First-principles data

compound & space group & measured & functional & B$_{0}$ [GPa] \\
\hline
Ba$_{3}$P$_{2}$F$_{4}$ & C222$_{1}$, orthorhombic & - & DFT (r2SCAN) & 49 \\
BeS & P$\bar{3}$m1, trigonal & BeS (F-43m): bulk modulus 105 GPa & r2SCAN+rVV10 & 42 \\
ZrWC$_{2}$ & R$\bar{3}$m, rhombohedral & - & DFT (r2SCAN) & 306 \\
Ir$_{2}$GaAl$_{3}$ & Pmc2$_{1}$, orthorhombic & - & DFT (r2SCAN) & 172 \\
Sc$_{7}$IrMo$_{8}$O$_{32}$ & P1, triclinic & - & r2SCAN+U & 216 \\
YAg4Si2 & Cmmm & - & DFT (r2SCAN) & 104 \\
C15 CaNi2 & Fd-3m & - & DFT (r2SCAN) & 101 \\
CsOsO$_{3}$N & Pnma, orthorhombic & - & DFT (r2SCAN) & 18 \\
SrRhSn$_{3}$ & I4mm, tetragonal & - & DFT (r2SCAN) & 70 \\
OsSe$_{2}$ & Pa$\bar{3}$, cubic & - & DFT (r2SCAN) & 174 \\
FeAl$_{4}$Si & I4/mcm, tetragonal & - & DFT (r2SCAN) & 117 \\
BiB$_{3}$O$_{6}$ & P2$_{1}$, monoclinic & BiB3O6 (C2): bulk modulus 38 GPa (high-pressure powder XRD) & DFT (r2SCAN) & 155 \\
CaCd$_{2}$AsSb & P3m1, trigonal & - & PET-OMat-S (machine-learned potential) & 43 \\
antiperovskite Sc$_{3}$InC & - & - & DFT (r2SCAN) & 104 \\
Cu$_{3}$WO$_{6}$ & Pa$\bar{3}$, cubic & - & DFT (r2SCAN) & 131 \\
In$_{3}$SnO$_{6}$ & R$\bar{3}$, rhombohedral & - & r2SCAN+rVV10 & 74 \\
fluorite-type GdH$_{2}$ & - & - & DFT (r2SCAN) & 80 \\
MoP & P6$_{3}$/mmc, hexagonal & MoP (WC-type hexagonal, P-6m2): bulk modulus 213 GPa (powder, 300 K, high-pressure synchrotron XRD) & DFT (PBEsol) & 237 \\
W6MoCr & P4/mmm & - & DFT (r2SCAN) & 305 \\
Mg$_{2}$GaSbN$_{4}$ & Pc, monoclinic & - & r2SCAN+rVV10 & 145 \\
Bi$_{2}$V$_{2}$O$_{7}$ & Cc, monoclinic & - & r2SCAN+U & 98 \\
alpha-YSF & P4/nmm, tetragonal & - & DFT (r2SCAN) & 114 \\
Bi4Si3O12 & I-43d & - & DFT (r2SCAN) & 65 \\
Rb$_{2}$Ca$_{2}$SbBi & P4mm, tetragonal & - & DFT (PBEsol) & 18 \\
Ni$_{8}$PdS$_{8}$ & Fm$\bar{3}$m, cubic & - & DFT (r2SCAN) & 103 \\
HgGeSe & P3m1, trigonal & - & rev-vdW-DF2 & 19 \\
LaYMgZn & P4mm & - & DFT (r2SCAN) & 44 \\
Sc$_{3}$ZrSi$_{8}$ & Pmm2, orthorhombic & - & DFT (r2SCAN) & 101 \\
MgZnSn & F$\bar{4}$3m, cubic & - & PET-OMat-S (machine-learned potential) & 41 \\
SiPN3 & P21 & - & r2SCAN+rVV10 & 143 \\
Cr$_{2}$Ni$_{6}$Pt & C2/m, monoclinic & - & DFT (r2SCAN) & 198 \\
AgInSeS & Cc, monoclinic & - & r2SCAN+rVV10 & 52 \\